Formula  Symmetry  Case  Method  Remark  Result  measured
NiAs-type MgTe  P63/mmc  uniaxial [11-20] strain of +2%  PET-OMAD-S (machine-learned potential)  -  average volume per atom 25.9 Å^3/atom  unstrained MgTe (P63mc): volume 33.00 Å³/atom (diffraction)
CeBa2Li2S5  C2/m  -  r2SCAN shifted to the HSE06 gap  -  long-wavelength limit of the optical refractive index n∞ 2.26; ε_inf 5.11; RI at 589 nm 2.44; long-wavelength Δn 0.175; birefringence (λ = 589 nm) 0.241; optical absorption edge at 1 μm⁻¹ (direct transitions only) 2.50 eV  -
TiZr4Pb5O15  Cm  Yb incorporated on the Pb sublattice (Yb_Pb), 2a site at x = -0.0, y = 0, z = 0.41, growth conditions giving the lowest defect formation energy  r2SCAN with HSE06 band edges  -  midgap formation energy 0.85 eV  -
F-43m CuI(110) on Pnma SnSe(100)  -  -  r2SCAN+rVV10 with HSE06 band edges  -  valence-band offset (film minus the substrate) -0.0565 eV; conduction-band offset (film minus the substrate) 1.52 eV  -
C14H4S12  P21  uniaxial [100] strain of -2.4%  mBEEF  -  calculated minimum direct energy gap 1.719 eV  -
YPt3Sb  I4mm  -  r2SCAN meta-GGA  -  position of the reflectivity dip 570 nm; reflectivity at the bottom of the spectral dip 48 %  -
Sn2GaAg  P4/mmm  -  r2SCAN+rVV10+SOC  -  mean density of states in a window of roughly ±0.2 eV centred on EF 0.355 states/eV per atom  -
WTiB3  Cmcm  -  r2SCAN meta-GGA  -  enthalpy of formation -0.82 eV atom⁻¹  -
C6H6NNaO3S  P21/c  -  r2SCAN+rVV10  -  electron effective mass parallel to the layers 2.7 m_0; m*_DOS (electrons) 4.2 m_0; effective density of states at the conduction band edge at room temperature 2.2e+20 per cm³; gap to the next-higher conduction band 0.18 eV; effective mass of a hole (m*h) 6.3 m_0; in-plane hole mass 4.3 m_0  -
ZnBe3O4  I-42m  -  WC  -  calculated bandgap energy 4.36 eV  -
Mg3Ir4Sn  Pmmm  119Sn Mössbauer spectrum  r2SCAN meta-GGA  -  isomer shift (IS) at the Sn site relative to CaSnO3 or SnO2 1.05 mm/s; Sn quadrupole splitting -0.47 mm/s; EFG Vzz (Sn) 5.49 ×10²¹ V/m²; EFG asymmetry parameter η at the Sn site 0.43  -
Cd4HgSTe4  R3m  -  HSEsol  -  calculated minimum direct energy gap 0.674 eV; hole conductivity effective mass (directional harmonic mean) 0.172 m_0  -
RhY2SrO6  P21/c  (001) slab, YO-terminated, with YO beneath and, on the other side, O-terminated, with O and SrRh beneath  r2SCAN meta-GGA  -  average surface formation energy 1.17 J/m²; mean surface stress (fxx + fyy)/2 (tension positive) 0.0 N/m  -
ScGaRb2O4  P2/m  -  DFT-LDA  -  average high-frequency dielectric constant 4.139; polarization-averaged long-wavelength refractive index 2.034  -
Co5CrAs  P4/mmm  -  r2SCAN meta-GGA  -  bulk modulus B 157 GPa  -
CsPS2  R-3m  -  DFT (PBEsol)  -  bulk modulus B 50 GPa  -
Cr2MoV8  C2/m  -  r2SCAN meta-GGA  the magnetic order is undecided  net magnetization 0.06 μ_B/atom  -
MnPt3Sb8  R-3  -  GAM  not the ground state  mean density of states in a window of roughly ±0.4 eV centred on EF 0.344 states/eV per atom; spin polarization P close to the Fermi level -14.20 %; largest atomic spin magnetic moment 3.319 μB  -
Mn2Ti3Sn(PO4)6  R3  -  r2SCAN+U  -  elastic modulus c15 0.7 GPa  -
Zn2AuPt5  Pbam  -  r2SCAN meta-GGA  -  interband imaginary permittivity ε″ at 3 eV 13; interband imaginary permittivity ε″ at 5 eV 5.6  -
AlIn3P4  P-43m  H in an interstitial position (H_i), in the growth limit that most favours this defect  r2SCAN with HSE06 band edges  -  formation energy E_f of the defect with charge +1 for a Fermi level at the top of the valence band 0.79 eV; formation energy E_f of the defect with charge -1 for a Fermi level at the top of the valence band 3.36 eV  -
alpha-quartz SiO2  P3221  complex formed by C incorporated on the Si sublattice and C incorporated on the Si sublattice (C_Si–C_Si)  r2SCAN meta-GGA  C_Si–C_Si(0) may not be converged  binding energy of the complex for (C_Si-C_Si)^{×} formed from C_Si^{×} + C_Si^{×} (positive means attraction) -0.53 eV  -
PaCuRbS3  Cmcm  -  r2SCAN+rVV10 shifted to the HSE06 gap  -  long-wavelength limit of the optical refractive index n∞ 2.29; ε_inf 5.22; RI at 589 nm 2.51; long-wavelength Δn 0.245; birefringence (λ = 589 nm) 0.423; optical absorption edge at 1 μm⁻¹ (direct transitions only) 2.08 eV  -
AlIn3As3Sb  R3m  -  vdW-DF2  -  single-crystal elastic constant C44 19.19 GPa; isotropic Poisson ratio (VRH) 0.269; estimated Vickers hardness (empirical correlation) 3.065 GPa; polycrystalline longitudinal sound velocity 3.734 km s⁻¹; isotropic aggregate VS 2.098 km s⁻¹; ΘD (elastic) 218.2 K  -
Ag3TlF6  P21/c  -  HSE06 hybrid DFT  -  calculated bandgap energy 1.80 eV  -
La10Ge3Te3  P-62m  -  r2SCAN meta-GGA  -  La 5d electron count per atom (filled states) 2.2; centroid of the occupied La 5d PDOS (EF = 0) -1.62 eV; La 4f electron count per atom (filled states) 0.1; centroid of the occupied La 4f PDOS (EF = 0) -1.42 eV; Ge 4s electron count per atom (filled states) 1.4; centroid of the occupied Ge 4s PDOS (EF = 0) -7.78 eV  -
Zn(Al0.625Ga0.375)2O4  Fd-3m  random alloy  HSE06 hybrid DFT  -  calculated band gap with SOC 5.37 eV; calculated band-gap bowing 0.45 eV  -
a-ZrO2 covered by GaLa  -  -  r2SCAN meta-GGA  a learned potential made the glass  vacuum work function of the separated metal slab 2.74 eV; unrelaxed work of separation 3.34 J/m²  -
Al2AuPd  P4/mmm  -  r2SCAN meta-GGA  -  average net Bader charge per Pd atom -1.81 e; average net Bader charge per Au atom -1.81 e; average net Bader charge per Al atom 1.81 e  -
C6H14Mo2N2O8S4Zn  P21  -  r2SCAN+rVV10 shifted to the HSE06 gap  -  long-wavelength limit of the optical refractive index n∞ 1.96; ε_inf 3.85; RI at 589 nm 2.03; long-wavelength Δn 0.149; birefringence (λ = 589 nm) 0.194; Abbe number 18  -
Cu3Se2O6F2  C2/m  -  HSE06 hybrid DFT  -  largest sphere-integrated Cu moment magnitude 0.78 μB  -
BiNi4La2Sb3  P-4m2  -  r2SCAN meta-GGA  -  Bi 6s electron count per atom (filled states) 1.7; centroid of the occupied Bi 6s PDOS (EF = 0) -11.54 eV; Bi 6p electron count per atom (filled states) 3.3; centroid of the occupied Bi 6p PDOS (EF = 0) -3.85 eV; Sb 5s electron count per atom (filled states) 1.6; centroid of the occupied Sb 5s PDOS (EF = 0) -10.04 eV  -